According to DFT-r2SCAN, ZnAu5Ca (No. 119) has a mean atomic volume of 18.9 Å³ per atom. According to r2SCAN+D3(BJ)-ATM, Ti5VAu2 (P-4m2) has a mean atomic volume of 15.8 Å³ per atom. At the DFT-r2SCAN level, RhNaSe2 (No. 166) shows a mean atomic volume of 20.3 Å³ per atom. At the DFT-r2SCAN level, PbCdNa2 (No. 63) shows a mean atomic volume of 28.9 Å³ per atom. When PbCdNa2 (F-43m) is measured, the volume is 25.22 Å³/atom (diffraction). At the r2SCAN+U level, NbZrFeO6 (No. 102) shows a mean atomic volume of 11.7 Å³ per atom. At the MACE-MPA-0 (machine-learned potential) level, IrCo3Ag4Te8 (No. 166) ((0001) in-plane biaxial strain of -1%) shows a mean atomic volume of 25.2 Å³ per atom. According to HISS, BaAl2PbO6 (R-3) has a mean atomic volume of 14.5 Å³ per atom. At the AM05 level, Ge3O4 (No. 55) shows a mean atomic volume of 13.1 Å³ per atom. According to DFT-r2SCAN, Mg3Ru5P4 (Pm) has a mean atomic volume of 14.1 Å³ per atom. At the DFT-r2SCAN level, HfRhCuGa (F-43m) shows a mean atomic volume of 15.1 Å³ per atom. At the DFT-HSE06 level, NaCs2SbClF5 (No. 107) shows a mean atomic volume of 21.6 Å³ per atom. According to DFT-r2SCAN, CuCsBr3 (No. 139) has a mean atomic volume of 30.9 Å³ per atom. When CuCsBr3 (C2221) is measured, the volume is 30.98 Å³/atom (diffraction). At the DFT-r2SCAN level, AgPt5 (No. 123) shows a mean atomic volume of 15.6 Å³ per atom. At the DFT-r2SCAN level, ZnBeTe2 (No. 31) (+1.2% [001] uniaxial strain) shows a mean atomic volume of 25.6 Å³ per atom. At the r2SCAN+U level, NpMgTlCl6 (No. 163) shows a mean atomic volume of 31.5 Å³ per atom. At the DFT-r2SCAN level, Co2TbB2 (No. 139) shows a mean atomic volume of 11.8 Å³ per atom. At the r2SCAN+rVV10 level, FePt (Pmma) shows a mean atomic volume of 13.7 Å³ per atom. When FePt (P4/mmm) is measured, the volume is 13.70 Å³/atom (diffraction). At the DFT-r2SCAN level, Al14Sr12O33 (No. 82) shows a mean atomic volume of 15.8 Å³ per atom. At the DFT-PBEsol level, CoHfSi (No. 62) shows a mean atomic volume of 14.0 Å³ per atom. According to DFT-PBEsol, MoMgO4 (No. 63) has a mean atomic volume of 13.1 Å³ per atom. In the lab, MoMgO4 (C2/m) shows a volume of 13.23 Å³/atom (293 K, diffraction). According to DFT-r2SCAN, Ti3Te2Se (No. 155) has a mean atomic volume of 19.9 Å³ per atom. At the r2SCAN+rVV10 level, jacutingaite (Pt2HgSe3) shows a mean atomic volume of 21.0 Å³ per atom. When Pt2HgSe3 (C2/m) is measured, the volume is 23.82 Å³/atom (diffraction). According to r2SCAN+rVV10, ZrY3Sb4 (No. 13) has a mean atomic volume of 28.1 Å³ per atom. According to MACE-MPA-0+D3(BJ) (machine-learned potential), Mg2SiO4 (Cmc21) has a mean atomic volume of 8.8 Å³ per atom. As measured, Mg2SiO4 (Pnma) has a volume of 10.33 Å³/atom (298 K, diffraction). At the DFT-HSE06 level, TaGaO4 (No. 113) shows a mean atomic volume of 10.8 Å³ per atom. At the r2SCAN+rVV10 level, Cr2SiOSe4 (No. 12) shows a mean atomic volume of 21.4 Å³ per atom. According to DFT-r2SCAN, La2TiN2Se2 (I4/mmm) has a mean atomic volume of 18.9 Å³ per atom. At the DFT-r2SCAN level, In4AuLiSr2 (No. 38) shows a mean atomic volume of 26.0 Å³ per atom. According to DFT-r2SCAN, Al4AgCa (No. 63) has a mean atomic volume of 19.4 Å³ per atom. According to r2SCAN+rVV10, MnC10O2N8H8 (P-1) has a mean atomic volume of 10.6 Å³ per atom. When it is measured, the volume is 11.47 Å³/atom (293 K, diffraction). At the vdW-DF3-opt2 level, Ho2SCl2 (R-3m) shows a mean atomic volume of 23.0 Å³ per atom. At the rev-vdW-DF2 level, ReVSe2Te2 (No. 187) shows a mean atomic volume of 22.8 Å³ per atom.